Simulation summary

r²SCAN with spin–orbit coupling gives C6H14N4O8S2 (Cc) a valence spin splitting of 0.00 meV and a conduction spin splitting of 0.00 meV.

DFT-r2SCAN predicts that a random substitutional alloy of SnxZr1−xO2 (x = 0.929) (No. 136) has a mean nearest neighbour distances (Sn–O) of 2.07 Å and a mean nearest neighbour distances (Zr–O) of 2.10 Å.

r²SCAN+rVV10 gives amorphous As16Se48S26Te10 (remark: a learned potential made the glass; its conductivities tend to be high) a Cahill-Pohl minimum thermal conductivity at 300 K of 0.25 W/(m K), a Cahill-Pohl minimum thermal conductivity at high temperature of 0.25 W/(m K), a longitudinal speed of sound of 2.10 km/s and a transverse speed of sound of 1.10 km/s.

DFT-HSE06 gives Pd diffusing interstitially in GeO2 (No. 152) (α-quartz, net charge 0) a migration barrier (along [0 0 1]) of 0.37 eV.

r²SCAN+rVV10 predicts that C7H6O4 (No. 2) has a volume of 8.9 Å³/atom.

r²SCAN+rVV10 gives NpBr3 (No. 176) a bulk over shear modulus of 1.95, a longitudinal sound speed of 3.02 km/s, a transverse sound speed of 1.67 km/s, a mean sound speed of 1.86 km/s, a Debye temperature of 178 K and a minimum lattice thermal conductivity of 0.37 W/(m K).

DFT-PBEsol gives Li substituting for Pd (Li(Pd)) (site 3 of 3) in Ti4Pd5Zn (No. 123) (1 of 20 replaced) a density of states within about 0.4 eV of the Fermi level of 0.976 states/eV per atom.

r²SCAN+rVV10 with HSE06 band edges gives orthorhombic Bi2MoO6(100) on top of cubic magnesium aluminate (110) a valence offset (film less substrate) of 0.60 eV and a conduction offset (film less substrate) of -3.63 eV.

r²SCAN+rVV10 predicts that Rb3KNa2Br6 (No. 12) has an energy above hull of 28 meV/atom, a cohesive energy of 3.11 eV/atom and a density of 3.33 g/cm³.

DFT-r2SCAN predicts that HfNb4Mo (No. 164) has an energy of formation of 0.04 eV/atom.

DFT (LDA) predicts that Ba3Ta2CrO9 (No. 164) has a net moment of 0.13 μB/atom.

DFT-r2SCAN predicts that NaPa2WO8 (No. 65) has an electron density of states mass of 8.6 m_e, an effective density of conduction states at 300 K of 6.3e+20 per cm³, a distance to the next conduction band of its spin of 0.17 eV, a distance to the conduction bottom of the other spin of 0.29 eV, a hole mass of 9.5 m_e and a hole density of states mass of 9.3 m_e.

r²SCAN+rVV10 with HSE06 band edges predicts that interstitial As in Ba3Al3As5 (R-3c) has a transition level above valence band (-1/-3) of 1.82 eV and a transition level below conduction band (-1/-3) of 0.13 eV.

DFT-r2SCAN gives a dilute Au impurity in Pt7Cu (No. 225) (remark: it replaces Cu; with a chemical potential of -0.66 eV for the replaced atom) a heat of solution from its element of 0.21 eV.

r²SCAN0 gives MgZrF6 (No. 225) an energy of formation of -4.09 eV/atom.

vdW-DF2 predicts that zircon-type ScVO4 (I41/amd) has a calculated band gap of 2.37 eV. In experiments on it, the optical gap is 3.49 eV (77 K, lowest band of the luminescence excitation spectrum).